SrCrF4 (space group I4/mcm, #140) / r2SCAN+U / Curie temperature 4.7 K / mean field temperature 8.0 K / Curie Weiss temperature 8.0 K / magnon bandwidth 2.1 meV / spin wave stiffness 2.1 meV Å² / exchange stiffness 0.04 pJ/m
Lu2NiSn6 (space group Cmmm, #65) / r2SCAN / volume 23.3 Å³/atom; vs experimental value: volume = 23.24 Å³/atom (diffraction)